{"compound": "LiNpSb2O8", "space_group": "Cmmm", "method": "r2SCAN shifted to the HSE06 gap", "long-wavelength limit of the optical refractive index n∞": 1.95, "electronic dielectric constant": 3.81, "refractive index at 589 nm": 1.99, "birefringence Δn at long wavelengths": 0.190, "birefringence at a wavelength of 589 nm": 0.199, "Abbe number": 33}
{"compound": "calcium nickel indium oxide CaNiIn2O5", "space_group": "Pbam", "method": "r2SCAN+U", "calculated energy gap [eV]": 2.03}
{"compound": "rutile-type NiF2", "measured": "volume 11.12 Å³/atom (diffraction)", "method": "r2SCAN+D3", "V/N [Å3/atom]": 10.9}
{"compound": "Fe9Pt2Ni intermetallic", "space_group": "P4/mmm", "method": "r2SCAN", "N(E) within ~0.4 eV of EF [states/eV per atom]": 0.780, "spin polarization P close to the Fermi level [%]": -67.66, "largest local spin magnetic moment μ_spin [μB]": 2.993}
{"compound": "Pm-3m TlBr(100) on I41/amd TiO2(112)", "method": "r2SCAN+rVV10", "interfacial work of separation [J/m^2]": 0.286, "shortest interfacial contact distance [angstrom]": 2.82, "potential step due to the interface dipole [eV]": -0.822}
{"compound": "(1 0 0) Cu3Ge15O26 surface", "space_group": "Cm", "method": "r2SCAN", "γ_surf [J/m^2]": 0.31}
{"compound": "SiO2", "space_group": "Ia-3d", "system": "face: (1 1 0)", "method": "r2SCAN", "minimum surface energy among terminations of the (110) plane [J/m^2]": 1.38}
{"compound": "Zn2SiO4", "space_group": "I-42d", "system": "substitutional cobalt impurity at the zinc site, growth conditions giving the lowest defect formation energy", "method": "r2SCAN with HSE06 band edges", "formation energy E_f of the defect with charge +2 for a Fermi level at the top of the valence band [eV]": -2.05, "formation energy E_f of the defect with charge +1 for a Fermi level at the top of the valence band [eV]": -1.65, "formation energy E_f of the defect with charge 0 for a Fermi level at the top of the valence band [eV]": 0.16, "formation energy E_f of the defect with charge -1 for a Fermi level at the top of the valence band [eV]": 5.79}